First-principles data

Task: estimate the DFT-r2SCAN result for the (001) CdAl₄P₄Se surface [Cm, No. 8].
Answer: surface energy 0.89 J m⁻²

Task: estimate the r2SCAN-L result for an interstitial C atom in MnP-type nickel germanide (remark: in a cell of 16 atoms).
Answer: binding energy for single-C insertion -3.01 eV and volume change on inserting one C atom 11.1 Å^3

Task: estimate the r2SCAN+rVV10 with HSE06 band edges result for a Tb-on-Pr substitution in praseodymium oxybromide (PrOBr) [P4/nmm, No. 129] (optimal growth conditions for forming the defect).
Answer: defect formation energy ΔHD,q (q = 0, EF = EV) 0.18 eV

Q: What does r2SCAN-L give for Ga₄AlP₄Sb [Imm2, No. 44]?
A: The enthalpy of formation is -0.43 eV per atom.

Task: estimate the DFT-HSE06 result for a Sb-on-In substitution in non-crystalline O-In-Ga-Zn (14.3 at.% In, 14.3 at.% Ga and 14.3 at.% Zn, balance O) (remark: this method failed its lab check; a learned potential made the glass).
Answer: std. dev. of the +1/0 charge transition level (above VBM, over sites) 0.33 eV and std. dev. of the +2/0 charge transition level (above VBM, over sites) 0.29 eV

Q: What does DFT-r2SCAN give for manganese dioxide (MnO₂) [Pnnm, No. 58] (at 4.5 GPa) (remark: without LO-TO splitting)?
A: The highest Γ-point phonon frequency is 810 cm^-1.
As measured, MnO2 (lambda, delithiated spinel, Fd-3m) at ambient pressure has a highest zone-centre phonon of 640 cm⁻¹ (powder, ex situ Raman mapping).

Task: estimate the DFT-r2SCAN result for Ni₂CuIn [I4/mmm, No. 139].
Answer: C11 220 GPa, C12 117 GPa, C13 147 GPa, C33 194 GPa, C44 93.5 GPa and C66 71.9 GPa

Q: What does DFT-r2SCAN give for Sc₂AlGe₂ [Immm, No. 71]?
A: The Ge–Ge nearest-neighbor distance is 2.50 Å, the shortest Al–Ge distance is 2.57 Å and the shortest Sc–Ge distance is 2.86 Å.